Simulation summary

r2SCAN with spin–orbit coupling predicts that Y₂CoRh [P4/mmm] has an orbital moments (spins along c, Co) of 0.054 μB and an orbital moments (spins along a, Co) of 0.052 μB. r²SCAN predicts that Nb3Bi [Pm-3n] has a volume of 19.2 Å³ per atom. r²SCAN predicts that Co3Ni8 [C2/m] has a net moment of 1.03 μB per atom. r²SCAN predicts that Y₃Mg₂RhIr₂In [Amm2] has a permittivity at 633 nm (ε1) of -2.2 and a permittivity at 633 nm (ε2) of 19. r2SCAN+rVV10 gives InGeTe₂ [R3̄m] a bulk modulus of 53 GPa. r²SCAN predicts that K₂U₃O₈(TeO₃)₂ [P1̄] has a distance to the next valence band of 0.29 eV. HSE06 gives SrIr₂ [P6₃/mmc] a calculated band gap of 0.00 eV. Measurements on SrIr2 (Fd-3m) find a band gap of 0 eV (a metal, no gap). r²SCAN gives gadolinium pyrosilicate [P2₁/c] a lead of the best altermagnetic order over the best other of -0.3 meV per magnetic atom. r²SCAN gives Zr₄NiSn [P4/mcc] a site moments (Ni) of 0.13 μB. r2SCAN+rVV10 predicts that MgInAs [R3̄m] has a states at the Fermi level of 0.17 per eV per atom. r²SCAN gives SrCu6Si4 [P-6m2] a unscreened plasma energy of free electrons of 4.90 eV, a least unscreened plasma energy over polarisations of 4.43 eV, a lowest plasmon of 16.16 eV, a plasmonic quality −ε1/ε2 at 633 nm of 0.61, a sunlight absorbed by an opaque piece of 33 % and a daylight through a 10 nm film of 28 %. r2SCAN+rVV10 with HSE06 band edges predicts that NbP (101) [I4₁md] on top of AgCu₂PS₄ (110) [Pmn2₁] (remark: this method failed a lab check: a barrier's change between two metals on one substrate) has an electron barrier of 1.81 eV and a hole barrier of 0.69 eV. r2SCAN with spin–orbit coupling gives ordered W₀.₅Mo₀.₅Se₂ [P6̄m2] (remark: The undoped crystal's own electrons and holes change the coefficient by 10 μV/K or more up to 10¹⁸ per cm³ at 900 K, and the second set's often at heavier doping and lower temperature too. Those values hang on the gap, and on giving electrons and holes the same relaxation time. r2SCAN usually makes a gap too narrow. HSE06 gives these bands a gap of 1.30 eV) a undoped conductivity over relaxation time (a, 600 K) of 0.00076 ×10¹⁸ per Ω m s, a undoped conductivity over relaxation time (a, 900 K) of 0.036 ×10¹⁸ per Ω m s, a undoped conductivity over relaxation time (c, 600 K) of 0.00045 ×10¹⁸ per Ω m s and a undoped conductivity over relaxation time (c, 900 K) of 0.018 ×10¹⁸ per Ω m s. r2SCAN+rVV10 predicts that C₁₁H₁₉NO₆ [P1̄] has a field gradient Vzz (N) of 2.32 ×10²¹ V/m², a field gradient's asymmetry (N) of 0.72, a quadrupole coupling size (N) of 1.14 MHz and a highest NQR line (N) of 1.07 MHz. r2SCAN+rVV10 gives Ba₃MnUS₆ [R3̄c] a rms displacement along one axis at 0 K (Ba) of 0.039 Å, a rms displacement along one axis at 0 K (Mn) of 0.050 Å, a rms displacement along one axis at 0 K (U) of 0.030 Å and a rms displacement along one axis at 0 K (S) of 0.054 Å. r2SCAN+rVV10 with HSE06 band edges predicts that a V_Se center in TeSe₂ [R3̄m] (optimal growth conditions for forming the defect) (remark: further charges may be stable) has a formation energy with Fermi level at valence band top (charge +2) of 0.12 eV and a formation energy with Fermi level at valence band top (charge 0) of 0.73 eV.